Calculated properties

crystal  space group  case  method  result  expt.
HoVO3  Pnma  -  r2SCAN+U and HSE06  optical dielectric constant 4.67; ε0 − ε∞ 13.6; index of refraction 2.16; Δn 0.065; normal-incidence reflectivity from ε∞ 0.135; electronic part of the polarisability (αel) 7.28 Å³ per formula unit  -
CdI2-type TiCl2  P-3m1  -  r2SCAN+U+rVV10 and HSE06  optical dielectric constant 3.44; ε0 − ε∞ 1.15; index of refraction 1.86; Δn 0.251; normal-incidence reflectivity from ε∞ 0.090; electronic part of the polarisability (αel) 7.38 Å³ per formula unit  -
KAsTeO6  P312  -  HSE06  optical dielectric constant 2.81; lowest zone-centre optical mode frequency 103 cm⁻¹; maximum phonon frequency ω_max at Γ (with NAC) 766 cm⁻¹  -
zinc tungstate  C2/c  -  HSE06  optical dielectric constant 4.01; index of refraction 2.00; Δn 0.280; normal-incidence reflectivity from ε∞ 0.111; electronic part of the polarisability (αel) 8.44 Å³ per formula unit  ZnWO4 (P2/c): refractive index 2.2
α-silver gallium oxide  R-3m  -  HSE06  optical dielectric constant 5.07; index of refraction 2.25; Δn 0.086; normal-incidence reflectivity from ε∞ 0.148; electronic part of the polarisability (αel) 6.58 Å³ per formula unit  -
SrRu2O6  P-31m  -  PBEsol+U  optical dielectric constant 8.13; ε0 − ε∞ 10.7; index of refraction 2.85; Δn 1.171; normal-incidence reflectivity from ε∞ 0.231; electronic part of the polarisability (αel) 20.6 Å³ per formula unit  -
bismuth silicon oxide  I23  -  r2SCAN  optical dielectric constant 5.65; ε0 − ε∞ 36.1; index of refraction 2.38; Δn 0.000; normal-incidence reflectivity from ε∞ 0.166; electronic part of the polarisability (αel) 75.8 Å³ per formula unit  electronic permittivity 5.7 (long-wavelength limit of the refractive index squared), refractive index 2.55 (at 650 nm)
cubic perovskite strontium manganite  -  -  r2SCAN+U and HSE06  optical dielectric constant 7.28; ε0 − ε∞ 86.9; index of refraction 2.70; Δn 0.000; normal-incidence reflectivity from ε∞ 0.211; electronic part of the polarisability (αel) 8.85 Å³ per formula unit  electronic permittivity 7.6 (cubic perovskite, ceramic, 300 K, infrared reflectivity above the phonon frequencies)
YAG (Y3Al5O12)  Ia-3d  on the r2SCAN+rVV10 structure  r2SCAN  optical dielectric constant 3.40  electronic permittivity 3.5 (garnet)
MgCdO2  R3m  -  r2SCAN  optical dielectric constant 3.99; ε0 − ε∞ 3.69; index of refraction 2.00; Δn 0.006; normal-incidence reflectivity from ε∞ 0.111; electronic part of the polarisability (αel) 6.65 Å³ per formula unit  -
MgCdS2  P-4m2  -  r2SCAN  optical dielectric constant 4.52; ε0 − ε∞ 2.98; index of refraction 2.13; Δn 0.009; normal-incidence reflectivity from ε∞ 0.130; electronic part of the polarisability (αel) 12.4 Å³ per formula unit  -
TeSO4  Ima2  -  HSE06  optical dielectric constant 3.86; index of refraction 1.96; Δn 0.330; normal-incidence reflectivity from ε∞ 0.106; electronic part of the polarisability (αel) 10.5 Å³ per formula unit  -
In(IO3)2(OH)·H2O  P-1  -  r2SCAN and r2SCAN+rVV10  optical dielectric constant 3.54; ε0 − ε∞ 6.53; index of refraction 1.88; Δn 0.197; normal-incidence reflectivity from ε∞ 0.094; electronic part of the polarisability (αel) 19.1 Å³ per formula unit  -
C8H16Au2N8Zn  C2/m  -  HSE06  optical dielectric constant 3.09; index of refraction 1.76; Δn 0.229; normal-incidence reflectivity from ε∞ 0.076; electronic part of the polarisability (αel) 35.1 Å³ per formula unit  -
MnFeS2  P-4m2  -  HSE06  optical dielectric constant 6.48; index of refraction 2.55; Δn 0.509; normal-incidence reflectivity from ε∞ 0.190; electronic part of the polarisability (αel) 11.7 Å³ per formula unit  -
marcasite-type osmium ditelluride  -  -  HSE06  optical dielectric constant 14.5; index of refraction 3.80; Δn 0.405; normal-incidence reflectivity from ε∞ 0.341; electronic part of the polarisability (αel) 13.6 Å³ per formula unit  -
Mn3O2F4  P4_2/mnm  -  r2SCAN+U and HSE06  optical dielectric constant 3.24; ε0 − ε∞ 4.83; index of refraction 1.80; Δn 0.171; normal-incidence reflectivity from ε∞ 0.082; electronic part of the polarisability (αel) 10.9 Å³ per formula unit  -
BaAu2SnTe4  I222  -  HSE06  optical dielectric constant 8.86; index of refraction 2.98; Δn 0.559; normal-incidence reflectivity from ε∞ 0.247; electronic part of the polarisability (αel) 47.3 Å³ per formula unit  -
lithium zinc fluorosulfate  Pnma  -  r2SCAN  optical dielectric constant 2.59; ε0 − ε∞ 5.54; index of refraction 1.61; Δn 0.042; normal-incidence reflectivity from ε∞ 0.055; electronic part of the polarisability (αel) 7.17 Å³ per formula unit  -
NaAgZr2F11  P-1  -  HSE06  optical dielectric constant 2.26; index of refraction 1.50; Δn 0.074; normal-incidence reflectivity from ε∞ 0.041; electronic part of the polarisability (αel) 15.9 Å³ per formula unit  -
bromine monochloride  Cmcm  -  r2SCAN and r2SCAN+rVV10  optical dielectric constant 5.18; index of refraction 2.28; Δn 1.414; normal-incidence reflectivity from ε∞ 0.152; electronic part of the polarisability (αel) 7.81 Å³ per formula unit; highest longitudinal-optic (LO) polar mode frequency 281 cm⁻¹  -
SrLaMnN4  P21/m  -  HSE06  optical dielectric constant 5.48; index of refraction 2.34; Δn 0.223; normal-incidence reflectivity from ε∞ 0.161; electronic part of the polarisability (αel) 15.7 Å³ per formula unit  -
BaMgH4  Cmcm  -  HSE06  optical dielectric constant 4.11; index of refraction 2.03; Δn 0.053; normal-incidence reflectivity from ε∞ 0.115; electronic part of the polarisability (αel) 9.84 Å³ per formula unit  -
BaGa2O3S  Imm2  -  r2SCAN  optical dielectric constant 3.77; ε0 − ε∞ 8.03; index of refraction 1.94; Δn 0.040; normal-incidence reflectivity from ε∞ 0.102; electronic part of the polarisability (αel) 14.0 Å³ per formula unit  -